Computed values

As measured, ZnSO4 (Pnma) has a cohesive energy of 2389 kJ/mol (enthalpy of atomisation at 298.15 K). As measured, ZnSO4 (zinkosite, Pnma) has a density of 3.883 g/cm³ (298 K). r2SCAN meta-GGA predicts that ZnSO4 (Cmcm) has a density ρ of 4.03 g/cc, a formation energy with respect to competing phases of -52 meV per atom and a cohesion energy of 4.20 eV/atom.

r2SCAN meta-GGA gives Nd2GaGe2 (Cmcm) an E$_{f}$ of -0.86 eV/atom.

r2SCAN meta-GGA predicts that LuZrCo$_{2}$Si$_{6}$ (Cmcm, No. 63) (without spin polarization) has a density ρ of 6.04 g/cc, a cohesion energy of 5.35 eV/atom and a total DOS at the Fermi energy of 0.347 per eV per atom.

DFT (PBEsol) gives Ta$_{2}$TiCN$_{2}$ (P$\bar{6}$m2, No. 187) a lowest ω$_{opt}$(Γ) (< 0 if imaginary) of 108.7 cm-1, a phonon contribution to the c-axis resistivity at 300 K of 53.83 μΩ-cm, an EPC constant λ of 0.647 and an electronic mean free path ℓ at 300 K of 3.093 nm.

r²SCAN, of the electrons alone, at long wavelengths gives Ba3Sr2CaO6 (Pmm2) an index of refraction (n) of 1.926 and a double refraction of 0.016.

DFT (PBE) predicts that Sc$_{4}$Ir$_{7}$Sn$_{6}$ (Im$\bar{3}$m, No. 229) has an atomic volume of 18.7 Å^3/atom.

VASP (PBEsol with hybrid band edges) gives Na-doped (10^17 cm⁻³) ZnSe alloyed with 44% ZnS and grown at 1000 °C with an anion share of 1 a decimal logarithm of the solubility in atoms per cubic centimetre of 17.65 and a dopant supersaturation of -0.198 eV.

r2SCAN meta-GGA predicts that NaAuF2 (R-3m) has a Fröhlich electron–LO-phonon coupling constant α for the conduction band of 1.24, a Fröhlich polaron binding energy for electrons of 58.3 meV, a Fröhlich coupling constant for holes of 1.78, a Fröhlich polaron binding energy for holes of 88.5 meV, a mean longitudinal optical phonon energy ħω_LO of 47 meV and an electronic dielectric constant used for the polaron calculation of 3.85.

r2SCAN meta-GGA predicts that AgVF7 (C2/c) has an atomic volume of 16.2 Å^3/atom.

DFT (PBEsol) predicts that Li$_{2}$MgPb$_{3}$ (P4/mmm, No. 123) (wavelength: 633, thickness: 10) has a lowest principal plasma energy of 8.50 eV, an intermediate principal plasma energy normalized to the largest of 1, an optical reflectivity at a wavelength of 633 nm of 93 %, a Q$_{LSP}$ (−ε′/ε″) at 633 nm of 5.69, a CIELAB lightness of 95 and a redness (a*) of -7.

Experiment gives CdO (Fm-3m) a volume of 12.94 Å³/atom (diffraction). MACE-MPA-0 (machine-learned potential) predicts that rocksalt CdO has an atomic volume of 13.6 Å^3/atom.

Experimentally, unstrained KBiS2 (R-3m) has a band gap of 1.55 eV (powder, diffuse reflectance). GW (G0W0@PBEsol) gives β-KBiS$_{2}$ (in the unit cell of TlBiS$_{2}$) a theoretical band gap E$_{g}$ of 2.20 eV.